First-principles data

Compound; Symmetry; Case; Theory; Remark; top zone-centre optical mode [1/cm]; lab value
indium tin selenide In2SnSe5; #1; -; hybrid DFT (HSE06); without LO-TO splitting; 261; -
ZrTiFe2Ir2Si2; P-4m2; -; PET-OMat-S (machine-learned potential); without LO-TO splitting; 379; -
Sr3As2O8; #166; -; DFT (r2SCAN); "has imaginary modes; without LO-TO splitting"; 876; -
yttrium molybdenum oxide Y6MoO12; #148; -; DFT (r2SCAN); without LO-TO splitting; 761; -
LiYF4; I41/a; -; DFT (r2SCAN); without LO-TO splitting; 473; highest zone-centre phonon = 447 cm⁻¹ (Raman)
ordered HfSi1.5Ge0.5; #38; -; PET-OMAD-S (machine-learned potential); without LO-TO splitting; 374; -
MoHf2SiC4; #156; ε_[1-100] = +2.25%, uniaxial; PET-OMAD-S (machine-learned potential); without LO-TO splitting; 742; -
CuCo3Ni2; Amm2; -; PET-OMat-S (machine-learned potential); without LO-TO splitting; 289; -
Pb4Se2STe; Cm; +2% uniaxial strain along [001]; PET-MAD-S 1.6 (machine-learned potential); without LO-TO splitting; 170; -
Rh2ZnGa; P4/mmm; -; hybrid DFT (HSE06); without LO-TO splitting; 239; -
Sc2MgGeO6; #164; -1.6% (0001) biaxial strain; LDA+SOC; without LO-TO splitting; 827; -
intermetallic Hf4Nb4MgIn; #65; -; DFT (r2SCAN); without LO-TO splitting; 257; -
Ba3Ti2S6; I4/mmm; +1% biaxial strain in the (001) plane, other dimensions held; DFT-PBEsol; without LO-TO splitting; 389; -
intermetallic Ti3Pd5; #123; +3% biaxial strain parallel to (001), zero out-of-plane strain; DFT-PBEsol; without LO-TO splitting; 245; -
ordered MgS0.2Se0.8; #71; at a pressure of 6 GPa; DFT-PBEsol; without LO-TO splitting; 339; -
intermetallic MgMo2Pt3; #123; -; SevenNet-l3i5 (machine-learned potential); without LO-TO splitting; 284; -